First-principles data

[r²SCAN] Sr2Pb4Sb3As (Cm): V/N = 34.3 Å^3/atom
[r²SCAN] YAuZn4 (P-6m2): V/N = 17.3 Å^3/atom
[r²SCAN] Pd4PtBi (C2/m): V/N = 16.4 Å^3/atom
[r²SCAN] KLiTmF5 (P2_1/c): V/N = 13.1 Å^3/atom
[r²SCAN+rVV10] Ca2ZnSbAs (P21/m): V/N = 27.2 Å^3/atom
[r²SCAN+rVV10] CsNa4Cu3Cl12 (Im-3): V/N = 23.6 Å^3/atom
[r²SCAN] VCrAl (P3m1): V/N = 13.7 Å^3/atom
[HSEsol] Y3Ga5O4 (C2): V/N = 17.3 Å^3/atom
[r²SCAN+rVV10] BaSrAg2As2 (P-3m1): V/N = 25.8 Å^3/atom
[r²SCAN] ZrRh3Ga2 (P-3m1): V/N = 14.9 Å^3/atom
[r²SCAN] Ba3Ni3Ga8 (Immm): V/N = 21.3 Å^3/atom
[SCAN] Pd2In3 (P-3m1), under biaxial strain of -0.8% in the (0001) plane: V/N = 19.5 Å^3/atom
[rVV10] CHN5O3 (Cc), -2.4% [001] uniaxial strain (remark: doubtful: two programs disagree under rVV10): V/N = 10.9 Å^3/atom [lab value: unstrained CHN5O3 (Cc): volume 11.22 Å³/atom (173 K, diffraction)]
[PET-OMat-S (machine-learned potential)] NbPt6Zn (P4/mmm): V/N = 15.6 Å^3/atom
[r²SCAN] Tb2MgGe2 (P4/mbm): V/N = 22.4 Å^3/atom
[PET-OMAD-S+D3(BJ) (machine-learned potential)] BeS (P4/nmm): V/N = 14.6 Å^3/atom
[r²SCAN] Y2AgAu2 (P4/mbm): V/N = 22.9 Å^3/atom
[PET-OMAD-S (machine-learned potential)] chalcopyrite MgSiP2, pressure: 1.5 GPa: V/N = 20.3 Å^3/atom [lab value: MgSiP2 (I-42d) at ambient pressure: volume 20.65 Å³/atom (diffraction)]
[r²SCAN] Zr2TiCu (P4/mmm): V/N = 18.7 Å^3/atom
[HSE06+D3] CdPo (F-43m): V/N = 36.4 Å^3/atom [lab value: volume 37.01 Å³/atom (diffraction)]
[BLYP] MgMo2O4 (Fd-3m), pressure: 6 GPa: V/N = 11.3 Å^3/atom
[GGA-PBEsol] Ag4Cd4Bi (I4/mmm): V/N = 19.6 Å^3/atom
[GGA-PBEsol] Sr8InN4 (R-3m): V/N = 30.3 Å^3/atom
[r²SCAN] Y5Si2Sb (I4/mcm): V/N = 25.8 Å^3/atom